DFT results

Crystal  Space group  System  measured  Functional  Remark  Result
purple plague (gold dialuminide)  -  -0.8% biaxial strain parallel to (110)  -  PET-OMat-S (machine-learned potential)  without LO-TO splitting  highest zone-center phonon 241 cm-1
Na2SnO2  Pbcn  -  -  r2SCAN+rVV10  -  volume 16.1 Å³/atom
half-Heusler YNiSb  -  [001] axis strained uniaxially by -1.5%  -  PBEsol  -  density 7.324 g/cm³; mean distance to the nearest neighbour 2.707 Å; shortest distance from Sb to its first shell of neighbours 2.707 Å; longest distance from Sb to its first shell of neighbours 2.707 Å; mean transverse strain 0.291 %
rhombohedral Nb<sub>2</sub>VB<sub>6</sub>  R-3m  -  -  PET-OMAD-S (machine-learned potential)  -  formation energy -0.76 eV/atom
tetragonal Zn<sub>2</sub>SSe  P-4m2  -  -  revPBE+D3  -  lowest optical phonon at the zone centre (negative if imaginary) 70.84 cm⁻¹
monoclinic BaFeO<sub>3</sub>  C2/m  -  BaFeO3 (cubic perovskite, Pm-3m): saturation moment per atom 0.7 μB (powder, in a saturating field, magnetisation)  r2SCAN+U  -  largest atomic moment 1.80 μB; magnetisation 0.00 T; lead of parallel spins over the best other order -12 meV per magnetic atom
hexagonal NbBe<sub>5</sub>  P6/mmm  non-spin-polarized  -  r²SCAN  -  density 4.01 g/cm³; cohesive energy 4.45 eV/atom; states at Fermi level 0.33 per eV per atom
Na2CoAlO4  C2/m  -  -  r2SCAN+U  -  density 4.35 g/cm³; energy above competing phases 11 meV/atom
cubic lanthanum hexaboride  Pm-3m  -  resistivity 15 μΩ cm (CaB6 type)  r²SCAN  -  resistivity at 300 K 7.1 μΩ cm
rhombohedral Li<sub>3</sub>Ni<sub>2</sub>Si<sub>2</sub>  R-3m  -  -  derived from the RPA on formation and cohesion (on PBEsol's orbitals)  -  formation energy per Li atom by the RPA -0.91 eV
trigonal In<sub>2</sub>AlAs<sub>3</sub>  P-3m1  -  -  LDA  -  lowest optical phonon at the zone centre (negative if imaginary) 59.25 cm⁻¹
tetragonal Be<sub>2</sub>AlB  I4mm  -  -  r²SCAN  -  calculated band gap 0.00 eV
tetragonal NbMo<sub>3</sub>  P4/mmm  -  -  PET-MAD-S 1.6 (machine-learned potential)  -  formation energy -0.06 eV/atom
trigonal ZnNi<sub>2</sub>F<sub>6</sub>  P-31m  element: F, temperature: 800, vacancies: 2  -  PET-OMat, by classical dynamics  an upper limit  log10 of F's tracer diffusion coefficient (or its upper limit) at 800 K with 2% of its sites empty, in dynamics under a universal potential -8.05 cm²/s; log10 of F's ionic conductivity (or its upper limit) at 800 K with 2% of its sites empty, in dynamics under a universal potential -2.88 S/cm
tetragonal YTiGe  P4/nmm  -  -  LDA  -  calculated band gap 0.00 eV
GaBPSb  P3m1  +1.5% biaxial strain in the (0001) plane  -  PBE0@PBE  -  calculated band gap 1.89 eV
monoclinic Cs<sub>3</sub>InF<sub>6</sub>  P2<sub>1</sub>/c  -  -  HSE06  -  calculated least direct gap 7.77 eV
KAcO2  I41/amd  -  -  r²SCAN  -  static dielectric constant 36.8
Hg4Te3S  P-43m  -  -  Stillinger-Weber (force field)  -  volume 31.3 Å³/atom
monoclinic Sb<sub>4</sub>(AsO<sub>4</sub>)<sub>3</sub>(PO<sub>4</sub>)  P2<sub>1</sub>/m  -  -  r²SCAN  -  density 4.63 g/cm³; energy above competing phases 19 meV/atom; cohesive energy 4.35 eV/atom
orthorhombic AlNb<sub>2</sub>O<sub>6</sub>  Cmmm  -  -  r2SCAN+D4  -  formation energy -3.00 eV/atom
Hg3As2O6  P-31m  -  -  r2SCAN+rVV10  -  density 6.70 g/cm³; energy above competing phases 49 meV/atom; cohesive energy 3.26 eV/atom
niobium trisulphide-I  -  -  -  r2SCAN+D4  -  electron effective mass 0.62 m_e
tetragonal Ta<sub>3</sub>Os<sub>5</sub>B<sub>2</sub>  P4/mbm  -  -  PBE  -  magnetic moment 0.00 μB/atom